AgZn in which platinum replaces 1 of 10 silver atoms | r2SCAN | relative volume change upon formation from the pure elements: -2.43 % | formation energy (E_form): -0.0948 eV/atom | decomposition energy (compound minus competing phases): 0.0044 eV/atom
CsBC3BrF9 (No. 198) | r2SCAN | constant-volume heat capacity (Cv, 50 K): 98 J/(mol K) | constant-volume heat capacity (Cv, 100 K): 144 J/(mol K) | constant-volume heat capacity (Cv, 200 K): 204 J/(mol K) | constant-volume heat capacity (Cv, 298 K): 248 J/(mol K) | constant-volume heat capacity (Cv, 600 K): 321 J/(mol K) | constant-volume heat capacity (Cv, 1000 K): 351 J/(mol K)
Ag2PbPdBr8 (No. 10) | r²SCAN+rVV10 | E_above_hull: 55 meV atom⁻¹ | crystal binding energy relative to isolated atoms: 2.64 eV per atom | DOS(E_F): 0.32 per eV per atom | unenhanced Sommerfeld coefficient γ: 9.1 mJ/(mol K²) | crystallographic density D_x: 5.69 g/cm³ | E_form (SOC): -0.467 eV per atom
BaLu2O4 (No. 63) | r2SCAN | entropy of lattice vibrations at 50 K: 16.8 J/(mol K) | entropy of lattice vibrations at 100 K: 53.2 J/(mol K) | entropy of lattice vibrations at 200 K: 122.5 J/(mol K) | entropy of lattice vibrations at 298 K: 177.8 J/(mol K) | entropy of lattice vibrations at 600 K: 289.1 J/(mol K) | entropy of lattice vibrations at 1000 K: 375.9 J/(mol K)
Cu10Sn3 in which gold replaces 4 of 20 copper atoms | r2SCAN | relative volume change upon formation from the pure elements: -7.36 % | formation energy (E_form): -0.0155 eV/atom | decomposition energy (compound minus competing phases): 0.054 eV/atom
Mn2Ga2AlIn (No. 38) | PBEsol+DMFT | Sommerfeld coefficient: 65.58 mJ/(mol K²)
V3Mn4Ga (No. 47) | r2SCAN | E_above_hull: 4 meV atom⁻¹ | crystal binding energy relative to isolated atoms: 3.99 eV per atom | DOS(E_F): 0.41 per eV per atom | unenhanced Sommerfeld coefficient γ: 7.68 mJ/(mol K²) | crystallographic density D_x: 6.76 g/cm³
HfZrPt (No. 123) | r2SCAN | E_above_hull: 50 meV atom⁻¹ | crystal binding energy relative to isolated atoms: 6.70 eV per atom | DOS(E_F): 0.46 per eV per atom | unenhanced Sommerfeld coefficient γ: 3.24 mJ/(mol K²) | crystallographic density D_x: 13.14 g/cm³ | E_form (SOC): -0.780 eV per atom
molybdenite (MoS2) (No. 194) | r²SCAN+rVV10 | volume V at T = 300 K: 18.37 Å³/atom | density ρ at T = 300 K: 4.82 g/cm³ | static bulk modulus: 35 GPa | incompressibility at 0 K: 34 GPa | incompressibility at 300 K: 32 GPa | heat capacity C_p at 300 K: 62.7 J/(mol K); vs lab value: volume = 17.86 Å³/atom (diffraction), density = 5.06 g/cm³ (molybdenite), bulk modulus = 53.4 GPa (powder, energy-dispersive synchrotron XRD in a diamond anvil cell), heat capacity = 15.19 cal/(mol K) (293 K)
PtS2 (Fd-3m) | PET-OMAD-S (machine-learned potential) | lowest optical-branch frequency at the BZ center (negative for an imaginary mode): 87.13 cm⁻¹ | average linear thermal expansion coefficient at 300 K: 3.211 ppm/K | heat-capacity-weighted average of the mode Grüneisen parameters at 300 K: 0.237 | C_p at 300 K: 65.85 J/(mol K) | entropy at 298.15 K: 77.88 J/(mol K); vs lab value: PtS2 (Cd(OH)2 type, P-3m1): linear thermal expansion coefficient = 2.3 10⁻⁶/K (powder, along a, 293 to 835 K, high-temperature X-ray diffraction); PtS2 (P-3m1): heat capacity = 65.9 J/(mol K) (298.15 K), standard entropy = 74.9 J/(mol K) (single crystal, 298 K)
ThSn2N (No. 129) | r²SCAN+rVV10, harmonic, at constant volume | C_V(298 K) from r2SCAN harmonic phonons: 90.4 J/(mol K)
V2MnGe (No. 40) | r2SCAN | E_above_hull: 14 meV atom⁻¹ | crystal binding energy relative to isolated atoms: 4.44 eV per atom | DOS(E_F): 0.41 per eV per atom | unenhanced Sommerfeld coefficient γ: 3.88 mJ/(mol K²) | crystallographic density D_x: 7.33 g/cm³
Ni2ZnGe (No. 225) | r2SCAN | E_above_hull: 49 meV atom⁻¹ | crystal binding energy relative to isolated atoms: 3.87 eV per atom | DOS(E_F): 0.44 per eV per atom | unenhanced Sommerfeld coefficient γ: 4.16 mJ/(mol K²) | crystallographic density D_x: 8.99 g/cm³
Cr3Te4 (No. 148), on the lattice of Cr3Se4 | PBEsol+DMFT | Sommerfeld coefficient: 11.753 mJ/(mol K²)
ScTaO3S (No. 12) | PET-MAD, harmonic, at constant volume, on a structure that the potential relaxed and DFT didn't | harmonic phonon heat capacity at 298 K calculated with a machine-learned potential: 115.2 J/(mol K)
V2CrN (No. 194) | PBEsol+DMFT | Sommerfeld coefficient: 18.664 mJ/(mol K²)
NaAg2 (Fd-3m) | r2SCAN | electron-phonon coupling parameter λ_ep: 0.21 | relative contribution of the three lowest phonon branches to λ: 37 % | SC transition temperature (Tc): 0.00 K | anisotropic superconducting transition temperature: 0.00 K | Sommerfeld constant γ including the electron-phonon factor (1 + λ): 2.3 mJ/(K² mol of formula units) | Fermi-level density of states g(E_F) summed over spin: 0.27 per eV per atom; vs lab value: Sommerfeld coefficient = 2.7 mJ/(mol K²) (corrected for about 5 wt% of silver impurity, from the low-temperature heat capacity, on a polycrystal)
amorphous H23N35Si42 (ρ = 2.465 g/cm³) | r²SCAN+rVV10 (remark: a learned potential made the glass) | vibrational contribution to the entropy at 300 K: 1.26 k_B per atom | zero-point energy per atom: 131 meV atom⁻¹
CoNi2Al2, (001) film, about 7 Å thick (on the ordered crystal's own axes), with Ag for the outermost Ni | PBEsol+DMFT | Sommerfeld coefficient: 11.230 mJ/(mol K²)
NdSbO4 (P21/c) | r2SCAN | entropy of lattice vibrations at 50 K: 7.8 J/(mol K) | entropy of lattice vibrations at 100 K: 29.4 J/(mol K) | entropy of lattice vibrations at 200 K: 77.4 J/(mol K) | entropy of lattice vibrations at 298 K: 118.2 J/(mol K) | entropy of lattice vibrations at 600 K: 208.2 J/(mol K) | entropy of lattice vibrations at 1000 K: 280.8 J/(mol K)
Zn5Al2S8 (No. 119) | r2SCAN | constant-volume heat capacity (Cv, 50 K): 78 J/(mol K) | constant-volume heat capacity (Cv, 100 K): 176 J/(mol K) | constant-volume heat capacity (Cv, 200 K): 288 J/(mol K) | constant-volume heat capacity (Cv, 298 K): 328 J/(mol K) | constant-volume heat capacity (Cv, 600 K): 362 J/(mol K) | constant-volume heat capacity (Cv, 1000 K): 369 J/(mol K)
BaIr3Si7 (No. 167) | r2SCAN | E_above_hull: 121 meV atom⁻¹ | crystal binding energy relative to isolated atoms: 5.59 eV per atom | DOS(E_F): 0.28 per eV per atom | unenhanced Sommerfeld coefficient γ: 7.3 mJ/(mol K²) | crystallographic density D_x: 8.51 g/cm³ | E_form (SOC): -0.482 eV per atom
La2Pd4CuP3 (P-4m2) | r2SCAN | E_above_hull: 86 meV atom⁻¹ | crystal binding energy relative to isolated atoms: 4.82 eV per atom | DOS(E_F): 0.36 per eV per atom | unenhanced Sommerfeld coefficient γ: 8.4 mJ/(mol K²) | crystallographic density D_x: 7.99 g/cm³
La3Pt4As4 (No. 71) | r2SCAN | E_above_hull: 103 meV atom⁻¹ | crystal binding energy relative to isolated atoms: 5.38 eV per atom | DOS(E_F): 0.34 per eV per atom | unenhanced Sommerfeld coefficient γ: 8.9 mJ/(mol K²) | crystallographic density D_x: 10.55 g/cm³ | E_form (SOC): -1.178 eV per atom